1. Ca2Pt3AgGa4 [P-4m2]: r²SCAN unscreened plasma energy of the conduction electrons 4.76 eV, unscreened plasma energy (minimum over polarisation directions) 3.80 eV, energy of the lowest plasmon mode 12.24 eV, plasmonic figure of merit −ε′/ε″ at 633 nm 1.0, solar absorptance of an opaque sample 29 %, visible transmittance T_vis at a film thickness of 10 nm 36 %
2. orthorhombic Al2Si [Pmma, orthorhombic], without spin polarization: r²SCAN formation enthalpy 0.06 eV per atom
3. K2UTiTe4 [P2/m]: r2SCAN+rVV10 magnetization 0.18 T
4. yttrium aluminum garnet (Al5O12Y3): HSE06 calculated band gap E_g 6.25 eV [expt.: band gap 8.0 eV]
5. tetragonal CoCu2O2Se2Sr2 [I4/mmm, tetragonal], (105) face: r2SCAN+rVV10 surface semi-local DFT electron affinity (EA) 2.72 eV, semilocal ionisation potential IP = E_vac − E_V 4.04 eV
6. monoclinic B2DyNi2 [C2/c, monoclinic]: r²SCAN (remark: metallic, and in good metals electrons carry most of the heat) PBEsol Wiedemann-Franz electronic thermal conductivity κ_el at 300 K 17 W/(m K), bulk modulus divided by modulus of rigidity 2.39, longitudinal wave velocity 5.71 km/s, speed of sound (transverse waves) 2.96 km/s, Debye velocity 3.31 km/s, Debye temperature (Θ_D) 431 K, minimum lattice thermal conductivity 1.2 W/(m K)
7. orthorhombic B3Mo3Ni [Cmcm, orthorhombic]: r²SCAN DOS at the Fermi level 0.35 per eV per atom
8. triclinic C7H8N6O2S [P-1, triclinic]: HSE06 calculated band gap E_g 2.88 eV
9. AlSn on amorphous HfO2: r2SCAN with HSE06 band edges (remark: a learned potential made the glass; doubtful) p-SBH 4.29 eV
10. Si(100) (Fd-3m) with a TaRuSb(100) (F-43m) overlayer, lattice match 2: r2SCAN+rVV10 interface separation energy 2.67 J/m2, d_min (film–substrate) 2.39 Å, interface dipole potential step ΔV -0.860 eV
11. ZrRhIn2 [Cmcm]: r²SCAN free-carrier plasma frequency 3.26 eV, root-mean-square Fermi velocity 5.55 ×10⁵ m/s, product of resistivity and mean free path 27.7 ×10⁻¹⁶ Ω m², smallest principal plasma frequency 2.12 eV, highest plasma frequency ω_p in any direction 4.13 eV, product of resistivity and electron mean free path along the most favourable axis 18.1 ×10⁻¹⁶ Ω m²
12. Rh2MnSi [Fm-3m], (110) surface: r²SCAN γ_surf 1.70 J/m2
13. monoclinic Na2RbS6Sc3 [Cm, monoclinic]: GGA-PBEsol cell volume per atom 21.5 Å³/atom
14. hexagonal C2InSc4Si [P-6m2, hexagonal]: r²SCAN per-atom electron population of the occupied Sc(3d) states 1.7, per-atom electron population of the occupied In(5s) states 1.3, occupied In 5s band center relative to the Fermi level -4.81 eV, per-atom electron population of the occupied In(5p) states 2.3, occupied In 5p band center relative to the Fermi level -1.90 eV, per-atom electron population of the occupied Si(3p) states 3.0
15. monoclinic ordered K0.5Rb1.5PdO2 [Cm, monoclinic]: SevenNet-l3i5+D3(BJ) (machine-learned potential) cell volume per atom 17.8 Å³/atom
16. orthorhombic BaCdCu2O4 [Cmmm, orthorhombic]: GGA-PBEsol polycrystalline transverse sound velocity 2.329 km/s, elastic-constant Debye temperature T_D 310.4 K